Simulation summary

Task: estimate the GGA-PBEsol result for L12 ScAl3 [Pm-3m, cubic].
Answer: phonon-limited resistivity at 300 K 6.4 μΩ cm

Q: What does GGA-PBEsol give for CsCl-type MgLa?
A: The phonon-limited resistivity at 300 K is 41.2 μΩ cm.

Q: What does r²SCAN give for alpha-Ti ((0001) in-plane biaxial strain of -0.8%)?
A: The phonon-limited resistivity at 300 K is 43.8 μΩ cm.
When unstrained Ti (P63/mmc) is measured, the resistivity is 42 μΩ cm (293 K, handbook value).

Task: estimate the GGA-PBEsol result for Ti2WAl5 [P4/mmm].
Answer: phonon-limited resistivity at 300 K 33.2 μΩ cm

Q: What does r²SCAN give for B27 YCu?
A: The phonon-limited resistivity at 300 K is 44.6 μΩ cm.

Task: estimate the r²SCAN result for Ti3Pt [Pm-3n, cubic].
Answer: phonon-limited resistivity at 300 K 91.2 μΩ cm

Q: What does r²SCAN give for CaNbB4 [P6/mmm, hexagonal]?
A: The phonon-limited resistivity at 300 K is 20.2 μΩ cm.

Task: estimate the GGA-PBEsol result for δ-AuSn [P63/mmc].
Answer: phonon-limited resistivity at 300 K 11.0 μΩ cm
Experiment gives it a resistivity of 8 μΩ cm (298 K).

Q: What does GGA-PBEsol give for AlB2-type NbB2 [P6/mmm, hexagonal] (uniaxially strained by -0.5% along [0001])?
A: The phonon-limited resistivity at 300 K is 8.4 μΩ cm.
When unstrained NbB2 (P6/mmm) is measured, the resistivity is 32 μΩ cm (300 K).

Q: What does GGA-PBEsol give for TiWRuCu [P4mm, tetragonal]?
A: The phonon-limited resistivity at 300 K is 18.6 μΩ cm.

Task: estimate the r²SCAN result for B2 WMo [Pm-3m].
Answer: phonon-limited resistivity at 300 K 6.2 μΩ cm

Task: estimate the GGA-PBEsol result for AlB2-type VB2 [P6/mmm, hexagonal].
Answer: phonon-limited resistivity at 300 K 7.6 μΩ cm
As measured, it has a resistivity of 22.7 μΩ cm (293 K).

Task: estimate the r²SCAN result for ScZrN2 [P4/mmm, tetragonal].
Answer: phonon-limited resistivity at 300 K 10.7 μΩ cm

Q: What does r²SCAN give for LaIrSi2 [Cmcm, orthorhombic]?
A: The phonon-limited resistivity at 300 K is 32.1 μΩ cm.

Task: estimate the r²SCAN result for TiNbN [P3m1, trigonal].
Answer: phonon-limited resistivity at 300 K 33.6 μΩ cm

Task: estimate the GGA-PBEsol result for Li3Zn2 [R-3m, rhombohedral].
Answer: phonon-limited resistivity at 300 K 13.8 μΩ cm

Task: estimate the GGA-PBEsol result for Sc2RuPt [Fm-3m].
Answer: phonon-limited resistivity at 300 K 3.6 μΩ cm

Task: estimate the GGA-PBEsol result for Mg2Ni3B [R-3m, rhombohedral].
Answer: phonon-limited resistivity at 300 K 24.9 μΩ cm

Q: What does r²SCAN give for NbAl [I41/amd, tetragonal]?
A: The phonon-limited resistivity at 300 K is 22.7 μΩ cm.

Q: What does r²SCAN give for Mo [Im-3m, cubic]?
A: The phonon-limited resistivity at 300 K is 5.4 μΩ cm.
Experimentally, it has a resistivity of 5.2 μΩ cm (bulk).

Task: estimate the GGA-PBEsol result for WC-type MoP (+1.5% strain along the [1-100] axis, no transverse cell relaxation).
Answer: phonon-limited resistivity at 300 K 10.7 μΩ cm

Task: estimate the r²SCAN result for CaMgCu2Ge2 [P4/nmm, tetragonal].
Answer: phonon-limited resistivity at 300 K 23.6 μΩ cm

Task: estimate the GGA-PBEsol result for LaCo2B2 [I4/mmm] (+2% uniaxial strain along [001]).
Answer: phonon-limited resistivity at 300 K 21.5 μΩ cm
As measured, unstrained LaCo2B2 (I4/mmm) has a resistivity of 70 μΩ cm (polycrystal, 300 K, DC four-probe).

Q: What does GGA-PBEsol give for AuCd-type MoPt?
A: The phonon-limited resistivity at 300 K is 21.0 μΩ cm.